## beta-Zr2O(PO4)2
DFT-r2SCAN results
remark: without LO-TO splitting
highest optical phonon frequency at Γ: 1287 1/cm

## Ba3Ti2O7 (I4/mmm)
DFT-r2SCAN results
remark: has imaginary modes; without LO-TO splitting
highest optical phonon frequency at Γ: 608 1/cm

## Nd2Zr2O7 (neodymium zirconium oxide) (Fd-3m)
DFT-HSE06 results
remark: without LO-TO splitting
highest optical phonon frequency at Γ: 762 1/cm

## BaCu2S2 (I4/mmm)
DFT-r2SCAN results
remark: doubtful: the differences between the cells may be largely numerical noise or rounding; without LO-TO splitting
highest optical phonon frequency at Γ: 298 1/cm

## NaHg2GaSe3S (Cm)
PET-OMat-S (machine-learned potential) results
remark: without LO-TO splitting
highest optical phonon frequency at Γ: 312 1/cm

## W2MoS6 (tungsten molybdenum sulfide) (Cm), +2.4% biaxial strain in (001), no Poisson relaxation
rVV10 results
remark: without LO-TO splitting
highest optical phonon frequency at Γ: 419 1/cm

## Ta3NbAl4 (Pm)
MACE-MPA-0 (machine-learned potential) results
remark: without LO-TO splitting
highest optical phonon frequency at Γ: 281 1/cm

## Sb2OSe2 (C2/m)
r2SCAN+rVV10 results
remark: without LO-TO splitting
highest optical phonon frequency at Γ: 594 1/cm

## ErPO4 (I41/amd)
BLYP results
remark: without LO-TO splitting
highest optical phonon frequency at Γ: 993 1/cm
observed: highest zone-centre phonon = 1058 cm⁻¹ (295 K, micro-Raman)

## NbZrTi2N4 (niobium zirconium titanium nitride) (Pmm2)
DFT-PBEsol results
remark: without LO-TO splitting
highest optical phonon frequency at Γ: 691 1/cm

## Na5Co2S4Br (I4mm)
DFT-r2SCAN results
remark: without LO-TO splitting
highest optical phonon frequency at Γ: 313 1/cm

## LaCrO4(OH) (P2_1/c)
DFT-r2SCAN results
remark: without LO-TO splitting
highest optical phonon frequency at Γ: 3719 1/cm

## BaIrSiO6 (P312), +2% axial strain along [11-20] at fixed cross-section
DFT-PBEsol results
remark: doubtful; without LO-TO splitting
highest optical phonon frequency at Γ: 725 1/cm

## Sr2GaNbO6 (strontium gallium niobium oxide) (Fm-3m)
DFT-r2SCAN results
remark: has imaginary modes; without LO-TO splitting
highest optical phonon frequency at Γ: 851 1/cm

## Eu2BN2Br (R-3m)
PBEsol+U results
remark: without LO-TO splitting
highest optical phonon frequency at Γ: 1728 1/cm

## ordered In0.5Al0.5P0.25As0.75 (Cm)
DFT-PBEsol results
remark: without LO-TO splitting
highest optical phonon frequency at Γ: 388 1/cm

## LiIn3P2Te2 (P-4m2)
PET-MAD-S 1.6+D3(BJ) (machine-learned potential) results
remark: without LO-TO splitting
highest optical phonon frequency at Γ: 363 1/cm

## MgZn2MnS4 (I-42m)
DFT-r2SCAN results
remark: without LO-TO splitting
highest optical phonon frequency at Γ: 360 1/cm

## Ta6Co16Si7 (tantalum cobalt silicide) (Fm-3m)
DFT-r2SCAN results
remark: without LO-TO splitting
highest optical phonon frequency at Γ: 492 1/cm

## ordered Ta2.5Nb0.5CN2 (Amm2)
MACE-MPA-0 (machine-learned potential) results
remark: without LO-TO splitting
highest optical phonon frequency at Γ: 560 1/cm

## intermetallic V4NiGa (Cmmm)
DFT-PBEsol results
remark: without LO-TO splitting
highest optical phonon frequency at Γ: 307 1/cm

## Zr2PtS6 (zirconium platinum sulfide) (P-3m1), +3% [1-100] uniaxial strain
rVV10 results
remark: without LO-TO splitting
highest optical phonon frequency at Γ: 329 1/cm

## Sr2AgMg (Amm2)
HSEsol results
remark: without LO-TO splitting
highest optical phonon frequency at Γ: 199 1/cm

## NTe2O (P-1)
r2SCAN+D3(BJ) results
remark: without LO-TO splitting
highest optical phonon frequency at Γ: 779 1/cm